DFT results

When a statistically disordered mixed crystal of Sr<sub>2</sub>V<sub>0.5</sub>Sn<sub>0.5</sub>O<sub>4</sub> [I4/mmm] is calculated with r2SCAN+U, the ΔE<sub>f</sub> is -2.86 eV per atom.

We ran GGA-PBEsol on orthorhombic Li<sub>3</sub>PO<sub>4</sub> [Pnma] and found that its mean atomic volume is 9.8 A^3/atom. As measured, it has a volume of 9.85 Å³/atom (diffraction).

We ran vdW-DF2 on cubic InMn<sub>4</sub>NiSe<sub>8</sub> [F-43m] (remark: doubtful) and found that its net magnetization is 1.06 μB per atom.

When rhombohedral Pd<sub>3</sub>Se<sub>2</sub> [R32] is calculated with r²SCAN, the absorptive part of the interband relative permittivity at 3 eV is 6.4 and the absorptive part of the interband relative permittivity at 5 eV is 4.7.